Computed values

Mg-Pd-Pt compound MgPd<sub>3</sub>Pt<sub>6</sub> (space group P2<sub>1</sub>/m, #11) | r2SCAN | orbital-resolved DOS at E<sub>F</sub> for Pd 4d (eV⁻¹ per Pd atom) 1.31 | orbital-resolved DOS at E<sub>F</sub> for Pt 5d (eV⁻¹ per Pt atom) 1.18
LaBiS3 (space group P21/c) | r²SCAN+rVV10 | effective mass of electrons 1.30 m_0
ZrNa<sub>2</sub>SeS<sub>2</sub> (space group C2/m, #12) | r2SCAN | m<sub>e</sub>* (DOS) 3.5 m_0 | effective density of states in the conduction band at room temperature 1.6e+20 cm⁻³ | E<sub>CB2</sub> − E<sub>CB1</sub> 0.04 eV | hole mass 0.88 m_0 | hole density-of-states effective mass 0.93 m_0 | effective density of states in the valence band at room temperature 2.3e+19 cm⁻³
sulvanite NbCu<sub>3</sub>Te<sub>4</sub> (space group P-43m, #215), Cu-on-Nb antisite defect, in the growth that favours it most | r²SCAN+rVV10 with HSE06 band edges | formation energy E<sub>f</sub> of the defect with charge -3 for a Fermi level at the top of the valence band 4.66 eV | formation energy E<sub>f</sub> of the defect with charge -4 for a Fermi level at the top of the valence band 6.56 eV
MgSiO3 post-perovskite (space group Cmcm), Ag substituting for Mg, 1 in 12 | HSE06 | cell parameter a 2.681 Å | b lattice parameter 9.164 Å | lattice parameter c 6.692 Å | average of the 8 shortest interatomic distances from the doping site 2.278 Å | ΔV<sub>atom</sub>/V<sub>atom</sub> 1.651 %
rubidium sodium cerium chloride (RbNaCeCl<sub>6</sub>) (space group P-31c, #163) | r²SCAN+rVV10 shifted to the HSE06 gap | energy at which direct absorption first reaches 1 per micrometre 3.48 eV | computed absorption onset energy minus bandgap 0.15 eV | energy at which direct absorption first reaches 10 per micrometre 3.52 eV | α<sub>direct</sub> at λ = 589 nm 0.00 per μm | ideal PCE at 0.5 μm absorber thickness (direct transitions only) 1.4 %
Sr6TiO8 (space group Fm-3m), Li on Sr's site, in the growth that favours it most | r²SCAN with HSE06 band edges | formation energy ΔE<sub>f</sub> with the Fermi level at the center of the bandgap 0.02 eV
La-Mg-Ni-Ir compound La<sub>2</sub>Mg<sub>4</sub>NiIr (space group Amm2, #38) | r2SCAN | G-modulus 24.3 GPa | Young modulus 64.2 GPa | Poisson ratio 0.32 | ρ 5.74 g/cm3 | incompressibility K 58.3 GPa | universal anisotropy 2.2
BaSr3AsGe3 (space group Pmm2) | r2SCAN | electronic DOS in a window of about ±0.2 eV centered on the Fermi energy 0.506 states/eV per atom
strontium calcium gallium oxide (Sr<sub>2</sub>CaGaO) (space group P4/mmm, #123) | r²SCAN+rVV10 (remark: metallic, and in good metals electrons carry most of the heat) | bulk/shear modulus ratio 1.42 | longitudinal wave speed c<sub>L</sub> 4.81 km/s | S-wave velocity V<sub>S</sub> 2.90 km/s | mean sound velocity v<sub>m</sub> 3.21 km/s | θ<sub>Debye</sub> 327 K | theoretical minimum κ<sub>L</sub> 0.69 W/(m K)
LaCu3Te3 (space group R-3) | HSE06 | computed smallest valence-to-conduction band separation at the same k-point 1.74 eV | computed E<sub>gap</sub> with SO coupling 0.93 eV | computed spin-orbit-corrected direct band-gap energy 1.50 eV
Mg5Ag4Al (space group P4/mmm) | r2SCAN | orbital-resolved DOS at E<sub>F</sub> for Ag 4d (eV⁻¹ per Ag atom) 0.029 | orbital-resolved DOS at E<sub>F</sub> for Al 3p (eV⁻¹ per Al atom) 0.51
Cu<sub>2</sub>OCl<sub>2</sub> (space group Fddd, #70), at 300 K | r2SCAN | median group velocity of heat-carrying phonons along the direction of lowest thermal conductivity 1.3 km/s | median lifetime of heat-carrying phonons along the direction of lowest thermal conductivity 9.1 ps
ScIrCuAl (space group F-43m), 193Ir Mössbauer spectrum | r2SCAN | isomer shift (IS) at the Ir site relative to Ir metal 1.34 mm/s | ΔE<sub>Q</sub>(Ir) 0.00 mm/s
Li2FeGaO4 (space group P2/m) | HSE06 | computed band gap E<sub>g</sub> 3.08 eV
lanthanum iridium arsenide (LaIrAs<sub>2</sub>) (space group Cmcm, #63) | r2SCAN | reflectance at 450 nm 45 % | reflectance at 550 nm 46 % | reflectance at 633 nm 46 % | reflectance at 650 nm 46 %
Ba-Rh-Cu compound Ba<sub>2</sub>RhCu (space group P6<sub>3</sub>/mmc, #194) | r²SCAN+rVV10 (remark: metallic, and in good metals electrons carry most of the heat) | bulk/shear modulus ratio 3.70 | longitudinal wave speed c<sub>L</sub> 2.42 km/s | S-wave velocity V<sub>S</sub> 1.08 km/s | mean sound velocity v<sub>m</sub> 1.22 km/s | θ<sub>Debye</sub> 111 K | theoretical minimum κ<sub>L</sub> 0.24 W/(m K)
NiTa<sub>2</sub>Se<sub>4</sub>S<sub>2</sub> (space group C2/m, #12) | r²SCAN+rVV10 | real part of the dielectric function at 633 nm 11 | imaginary part of the dielectric constant at a wavelength of 633 nm 8.4
Ba2Ni2ClF7 (space group P21/m) | r²SCAN+U | Curie temp. 72 K | T<sub>ord</sub> (mean field) 153 K | Θ<sub>CW</sub> -156 K
rubidium platinum sulfide (RbPt<sub>2</sub>S<sub>3</sub>) (space group R-3m, #166) | r2SCAN | mean Rb Bader volume 29.2 Å^3 | mean Pt Bader volume 19.9 Å^3 | mean S Bader volume 25.5 Å^3
chromium(II) phosphate (space group P-1, #2) | HSE06 | computed smallest valence-to-conduction band separation at the same k-point 4.50 eV
LiYAsH (space group P4/nmm) | r²SCAN+rVV10 | bulk elastic modulus 58 GPa
barium nickel oxide (BaNi<sub>4</sub>O<sub>8</sub>) (space group R-3m, #166), (0001) face | r²SCAN+U | energy of adsorption of NH<sub>3</sub> at a metal or metalloid ion site -1.01 eV
monoclinic zirconia, vacancy–Ti complex (V<sub>O</sub>–Ti<sub>Zr</sub>) | r2SCAN | transition level ε(3+/2+) measured from the VBM -0.35 eV | transition level ε(2+/1+) measured from the VBM 2.67 eV | transition level ε(1+/0) measured from the VBM 3.37 eV | transition level ε(0/1-) measured from the VBM 3.73 eV
Th<sub>2</sub>N<sub>2</sub>Te (space group I4/mmm, #139) | r²SCAN + spin-orbit coupling | intrinsic conductivity normalised by the relaxation time τ at 900 K 0.00021 ×10¹⁸ per Ω m s
C<sub>12</sub>H<sub>12</sub>CrO<sub>6</sub> (space group R3, #146), at 0.5 GPa | r²SCAN+rVV10 | V/N 9.2 A^3/atom; vs measured: C12H12CrO6 (R3) at ambient pressure: volume = 10.30 Å³/atom (293 K, diffraction)
Sr-Ag-Ga-Sn compound SrAgGa<sub>2</sub>Sn (space group Imm2, #44) | r2SCAN | worst-axis ρ<sub>0λ</sub> 32.4 ×10⁻¹⁶ Ω m²
ordered Ga<sub>0.5</sub>Al<sub>0.5</sub>P (space group P-4m2, #115), Ni at the Ga position, in the growth that favours it most | r²SCAN with HSE06 band edges | formation energy E<sub>f</sub> of the defect with charge +2 for a Fermi level at the top of the valence band 1.98 eV | formation energy E<sub>f</sub> of the defect with charge +1 for a Fermi level at the top of the valence band 1.74 eV | formation energy E<sub>f</sub> of the defect with charge 0 for a Fermi level at the top of the valence band 1.78 eV | formation energy E<sub>f</sub> of the defect with charge -1 for a Fermi level at the top of the valence band 2.74 eV | formation energy E<sub>f</sub> of the defect with charge -2 for a Fermi level at the top of the valence band 4.70 eV | formation energy E<sub>f</sub> of the defect with charge -3 for a Fermi level at the top of the valence band 7.47 eV
potassium barium rhodium fluoride (KBaRhF<sub>6</sub>) (space group F-43m, #216) | r2SCAN | distance between the nearest rhodium and fluorine atoms 1.97 Å | distance between the nearest barium and fluorine atoms 2.88 Å | distance between the nearest potassium and fluorine atoms 2.88 Å
Cu<sub>2</sub>C<sub>5</sub>NH<sub>4</sub>SBr (space group Pc, #7) | r2SCAN | high-frequency dielectric constant 4.32 | ε<sub>ion</sub> 0.94 | optical refractive index 2.08 | birefringence δ 0.314 | electronic zero-frequency reflectivity R(0) 0.123 | α<sub>el</sub> 22.8 Å³ per formula unit
CsTbSnI6 (space group P312) | r²SCAN+rVV10 | m<sub>e</sub>* (DOS) 3.3 m_0 | effective density of states in the conduction band at room temperature 1.5e+20 cm⁻³ | E<sub>CB2</sub> − E<sub>CB1</sub> 0.16 eV | hole mass 3.4 m_0 | hole density-of-states effective mass 3.9 m_0 | effective density of states in the valence band at room temperature 2e+20 cm⁻³
BiTeSe (space group C2/m, #12), mobile holes (h⁺) | r²SCAN + spin-orbit coupling (remark: The undoped crystal's own electrons and holes change the coefficient by 10 μV/K or more up to 10¹⁹ per cm³ at 300 K, up to 10²⁰ at 600 K and up to 10²⁰ at 900 K, and the second set's often at heavier doping and lower temperature too. Those values, of which some even have their sign reversed, hang on the gap, and on giving electrons and holes the same relaxation time. r2SCAN usually makes a gap too narrow. HSE06 gives these bands a gap of 0.04 eV) | largest ratio of power factor to scattering time at room temperature 28 ×10¹⁰ W/(m K² s) | largest ratio of power factor to scattering time at 600 K 57 ×10¹⁰ W/(m K² s) | largest ratio of power factor to scattering time at 900 K 74 ×10¹⁰ W/(m K² s)